Computed values

Compound; Symmetry; System; Functional; Remark; Result; expt.
amorphous Y2Zn2O5 on 4H-SiC; -; -; r²SCAN with hybrid band edges; a learned potential made the glass; valence band offset (hole barrier) 2.423 eV; -
LaI2Br; Cmc21, No. 36; (041) surface plane; r²SCAN+rVV10; -; surface energy σ 0.17 J/m2; -
Sc2GeO5; C2/c, No. 15; (001) surface plane, top layer GeO, then Sc; DFT (r2SCAN); -; surface energy σ 1.36 J/m2; -
KMgAs; P4/nmm; -; DFT (r2SCAN); -; "calculated density 2.86 g/cc; energy relative to the most stable decomposition products -123 meV per atom; cohesive energy (E_coh) 2.66 eV per atom"; -
LiCdCl3; Pm-3m, No. 221; -; DFT (PBEsol); doubtful; directional harmonic mean hole mass ⟨1/m_h*⟩⁻¹ 0.527 m_e; -
MgMnO3 ilmenite; -; -; r²SCAN+U; -; "√⟨u_c²⟩ of Mg at 298 K 0.070 Å; u_rms,⊥c(Mg, 298 K) 0.068 Å; √⟨u_c²⟩ of Mn at 298 K 0.054 Å; u_rms,⊥c(Mn, 298 K) 0.051 Å; √⟨u_c²⟩ of O at 298 K 0.068 Å; u_rms,⊥c(O, 298 K) 0.065 Å"; -
Mg2AgIn; I4/mmm, No. 139; -; DFT (r2SCAN); -; "average atomic basin volume of magnesium from Bader analysis 7.0 Å³; average atomic basin volume of silver from Bader analysis 30.9 Å³; average atomic basin volume of indium from Bader analysis 35.9 Å³"; -
Cu2InAlSe2S2; P1; -; DFT (r2SCAN); -; "E_hull 42 meV per atom; cohesive energy (E_coh) 3.82 eV per atom; calculated density 4.78 g/cc"; -
FePd5; P4/mmm; -; RPA@PBEsol; doubtful: it includes the strain energy of another functional's geometry; formation energy per atom -0.12 eV per atom; -
BaAu2In; Pnma, No. 62; -; DFT (r2SCAN); -; "minimum Au–In interatomic distance 2.78 Å; minimum Ba–Au interatomic distance 3.32 Å"; -
BaZnCd6; P4/mmm, No. 123; (110)-plane biaxial strain: +1%; DFT (LDA); -; "density of states within about 0.2 eV of the Fermi energy 0.441 states/eV per atom; strain energy E_s 1.137 meV per atom; mean in-plane stress σ_∥ (positive = tensile) 0.789 GPa"; -
Y4ZnSeS2; P2/m, No. 10; -; DFT (r2SCAN); -; "unscreened Drude ħω_p 2.90 eV; minimum unscreened plasma energy over polarizations 2.58 eV; lowest plasmon frequency 14.93 eV; plasmonic figure of merit −ε′/ε″ at 633 nm 0.25; solar absorptance α_s (opaque) 50 %; T_lum (film thickness 10 nm) 44 %"; -
Sc2Mg2Ag2AuZn; P-4m2, No. 115; -; DFT (r2SCAN); -; "elastic shear modulus 36.2 GPa; Young modulus 95.1 GPa; Poisson's ratio 0.31; calculated density 6.96 g/cc; K 84.6 GPa; universal anisotropy 1.5"; -
HgCd4S2Te3; R3m; -; MACE-MPA-0 (machine-learned potential); -; bulk modulus K 38 GPa; -
Cu3GeSi2O9; P-1; -; r²SCAN+U; -; mean atomic volume 16.1 Å³ per atom; -
GeSbSe; C2/m, No. 12; -; rev-vdW-DF2; -; net magnetization 0.00 μ_B/atom; -
Ti3TaAl8; Imm2, No. 44; -; r²SCAN, from the Fermi surface; -; mean intraband plasma frequency 3.38 eV; -
MgNiCu; Imma; -; DFT (r2SCAN); -; "reflectivity for light of wavelength 450 nm 60 %; reflectivity for light of wavelength 550 nm 65 %; reflectivity for light of wavelength 633 nm 67 %; reflectivity for light of wavelength 650 nm 67 %"; -
Cu3Sn; I4/mmm, No. 139; -; DFT (PBEsol); -; "density of states within about 0.2 eV of the Fermi energy 0.239 states/eV per atom; Fermi velocity averaged over the Fermi surface 9.839 10⁵ m/s; direction-averaged Drude plasma frequency 7.684 eV; intraband plasma energy for polarisation parallel to the basal plane 7.796 eV; intraband plasma energy for polarisation parallel to the c axis 7.454 eV; mean ρ_0 × λ over crystal directions 9.158 10⁻¹⁶ Ω m²"; -
Ba2PdCu; P21/m, No. 11; -; DFT (r2SCAN); -; "per-atom electron population of the occupied Ba(5p) states 6.0; centroid of the occupied Ba 5p PDOS (E_F = 0) -14.27 eV; per-atom electron population of the occupied Pd(4d) states 9.7; centroid of the occupied Pd 4d PDOS (E_F = 0) -2.83 eV; per-atom electron population of the occupied Cu(3d) states 9.9; centroid of the occupied Cu 3d PDOS (E_F = 0) -2.77 eV"; -
Ti5TaC5; C2/m, No. 12; -; DFT (r2SCAN); -; C46 4.3 GPa; -
lead metavanadate; P-31m, No. 162; in the CaV2O6 lattice; DFT (r2SCAN); -; density of states within about 0.2 eV of the Fermi energy 0.140 states/eV per atom; -
TiBrCl3; Pmn21, No. 31; -; r²SCAN+rVV10 shifted to the HSE06 gap; -; "static refractive index n(0) 1.88; ion-clamped dielectric constant 3.54; index of refraction n for 589 nm light 1.95; static electronic birefringence 0.071; refractive-index anisotropy at 589 nm 0.093; Abbe value 17"; -
SrMgB2O5; P21/c, No. 14; (10-1) surface plane, top layer half a plane of Sr, then Mg, O, O, O, B4O4, O, O, O, Mg and 2 Sr; DFT (r2SCAN); -; surface energy σ 1.08 J/m2; -
TlCuPaS3; Cmcm, No. 63; -; DFT (r2SCAN); -; largest local spin moment inside an integration sphere 0.92 μ_B; -
La2Pd4AlGe3; P-4m2, No. 115; -; DFT (r2SCAN); metallic, and in good metals electrons carry most of the heat; "Pugh's ductility index (B/G) 3.04; longitudinal elastic wave velocity (v_l) 4.54 km/s; transverse sound velocity 2.17 km/s; mean sound velocity v_m 2.44 km/s; T_Debye 270 K; minimum lattice contribution to the thermal conductivity 0.68 W/(m·K)"; -
MgCdZnS3; Imm2; (010) surface, 7.9 Å film; PET-OMat-S+D3(BJ) (machine-learned potential); -; surface energy σ 0.65 J/m2; -
Y4GePSe2; P2/m, No. 10; -; DFT (r2SCAN); -; "unscreened Drude ħω_p 3.74 eV; minimum unscreened plasma energy over polarizations 3.57 eV; lowest plasmon frequency 1.07 eV; width of the transparency window above the plasmon 0.00 eV; solar absorptance α_s (opaque) 64 %; T_lum (film thickness 10 nm) 49 %"; -
Ce2Sc2Si2C; I4/mmm, No. 139; -; DFT (r2SCAN); -; "per-atom electron population of the occupied C(2p) states 3.3; centroid of the occupied C 2p PDOS (E_F = 0) -2.29 eV"; -
lead(II) chloride; P21/m, No. 11; (100)-plane biaxial strain: +1%; DFT (PBEsol); -; mean atomic volume 29.1 Å³ per atom; unstrained PbCl2 (Pnma): volume 25.91 Å³/atom (diffraction)
Rb2NpSe3; C2/m, No. 12; -; r²SCAN+rVV10 shifted to the HSE06 gap; -; "theoretical offset of the absorption onset above the band gap 0.16 eV; optical absorption edge at 10 μm⁻¹ (direct transitions only) 2.81 eV; direct optical absorption coefficient α at λ = 589 nm 0.00 per μm; ideal solar cell efficiency for a 0.5 μm thick absorber with direct absorption only 14.4 %"; -
BiCrS2; R-3m, No. 166; -; r²SCAN + spin-orbit coupling; -; magnetocrystalline anisotropy energy -0.11 meV per magnetic atom; -